RbBeAs in P63/mmc
functional: r2SCAN+rVV10
volume per atom: 24 Å^3/atom

LiRhSeS in P3m1
functional: r²SCAN
calculated energy band gap: 0.9 eV

TiOBr2 in Imm2
functional: r²SCAN
calculated smallest valence-to-conduction band separation at the same k-point: 1.80 eV

GdIn4Te5 in I4/m
functional: r2SCAN+rVV10
remark: the magnetic order is undecided
largest site-resolved magnetic moment: 7.05 μB
magnetisation μ_0M: 0.00 T
absolute value of the spin polarization at E_F: 0.0 %
lowest energy among non-FM spin configurations, referenced to FM: -2 meV per magnetic atom

TaNbMo2 in P2/m
functional: GGA-PBEsol
density: 11.85 g/cm³
avg. NN distance r_NN: 2.741 Å
a: 2.802 Å
b lattice parameter: 4.455 Å
lattice constant c: 5.304 Å
β (conventional cell): 99.51 degrees

NaCl-type HfC, -1.5% uniaxial strain parallel to [001]
functional: GGA-PBEsol
remark: without LO-TO splitting
ω_max(Γ): 499 cm^-1

Al2BP3 in P3m1, (0001) plane strained biaxially by -0.8%
functional: GGA-PBEsol
out-of-plane strain ε_⊥ for the (0001) orientation: 0.368 %

NaCaScF6 in P312
functional: r²SCAN
formation energy from the elements: -4.0 eV atom⁻¹

MgZnSe2 in P3m1
functional: PET-MAD-S 1.6 (machine-learned potential)
volume per atom: 25 Å^3/atom

GeSbH4Cl3 in R3m
functional: r2SCAN+D4
magnetic moment per atom: 0.0 μ_B/atom

NaNCO in R3m, (0001) plane strained biaxially by +1%
functional: LDA
volume per atom: 13 Å^3/atom
experiment: unstrained NaNCO (R3m): volume 13.93 Å³/atom (diffraction)

MnBi2Te4 in R-3m, sheet, layer count 2
functional: PET-OMat-S+D3(BJ) (machine-learned potential)
energy of cleavage: 0.4 J/m²